NaCeNiSe3 [P21/m] / r2SCAN+rVV10 / average volume per atom 25.5 A^3/atom
MoRh3Al2 [P4/mmm], +0.75% axial strain in the [001] direction / DFT (PBEsol) / average volume per atom 13.5 A^3/atom
Al4GeHfO10 [Amm2], pressure: 2.5 GPa / PET-MAD-S 1.6 (machine-learned potential) / average volume per atom 10.3 A^3/atom
BaPd3Ge [Imma] / r2SCAN+rVV10 / average volume per atom 21.4 A^3/atom
W5Si3 [I4/mcm], +0.8% biaxial strain in the (110) plane / DFT (PBEsol) / average volume per atom 14.3 A^3/atom
Ir2CdGa [Fm-3m] / DFT (PBEsol) / average volume per atom 14.9 A^3/atom
Cu3CrSe4 [I-42m] / r2SCAN meta-GGA / average volume per atom 20.7 A^3/atom
2-MnP4 / MACE-MPA-0+D3(BJ) (machine-learned potential) / average volume per atom 13.8 A^3/atom; vs experimental value: volume 14.61 Å³/atom (diffraction)